First-principles data

compound & space group & method & result & expt. \\
\hline
lithium metaphosphate & Cc & HSE & calculated least direct gap 7.66 eV & - \\
RbNaAu2 & I4/mcm & HSE & calculated least direct gap 1.04 eV & - \\
Sr$_2$H$_2$S$_3$ & P$\bar{3}$m1 & HSE06+D3 & calculated least direct gap 4.30 eV; density 2.87 g/cm³; energy above competing phases 75 meV/atom & - \\
Cs$_2$SnAs$_2$ & Ibam & GGA-PBE & calculated least direct gap 1.05 eV & - \\
Sr$_4$ON$_2$ & C2/m & HSE & calculated least direct gap 0.68 eV & - \\
Sr$_2$RhSbO$_6$ & P2$_1$/c & HSE & calculated least direct gap 2.06 eV & - \\
LiIn$_2$SbO$_6$ & R3 & r²SCAN & calculated least direct gap 2.49 eV & - \\
Rb$_2$CuAuF$_8$ & Fmmm & HSE & calculated least direct gap 3.43 eV & - \\
LaCd$_2$SbO$_6$ & R3 & HSE & calculated least direct gap 3.33 eV; density 7.14 g/cm³; energy above competing phases 55 meV/atom & - \\
Rb$_2$KAgO$_2$ & Ibam & HSE & calculated least direct gap 3.02 eV & - \\
CuHgCl$_3$ & C2/c & HSE & calculated least direct gap 1.35 eV & - \\
rubidium orthoborate & P$\bar{1}$ & GGA-PBE & calculated least direct gap 1.77 eV & - \\
NbSiCl$_8$ & C2/m & HSE & calculated least direct gap 2.19 eV & - \\
PbHgSiTe4 & I-4 & r2SCAN+rVV10 & calculated least direct gap 0.38 eV & - \\
Cs$_3$LiF$_4$ & I$\bar{4}$3m & HSE & calculated least direct gap 7.77 eV & - \\
BiI2Br & Pnma & r2SCAN+D3 & calculated least direct gap 1.93 eV & - \\
TlMgBr$_3$ & P6$_3$/mmc & r²SCAN & calculated least direct gap 3.82 eV; calculated band gap with spin-orbit coupling 3.49 eV & - \\
antimony trifluoride & P6$_3$ & HSE & calculated least direct gap 6.33 eV & - \\
KNa$_2$TlBr$_4$ & Imma & r2SCAN+rVV10 & calculated least direct gap 2.70 eV & - \\
orthoenstatite-type magnesium metagermanate & - & HSE & calculated least direct gap 4.99 eV & optical gap 5.68 eV (polycrystal, 295 K, diffuse reflectance) \\
Mg2PoTe & Pbam & HSE & calculated least direct gap 2.49 eV & - \\
HgSi$_2$S$_5$ & I$\bar{4}$ & GGA-PBE & calculated least direct gap 2.95 eV & - \\
InTa$_3$O$_9$ & C2 & HSE & calculated least direct gap 4.56 eV; calculated band gap with spin-orbit coupling 4.48 eV; density 8.47 g/cm³; energy above competing phases 48 meV/atom & - \\
dipotassium diselenide & P$\bar{6}$2m & HSE & calculated least direct gap 2.22 eV & - \\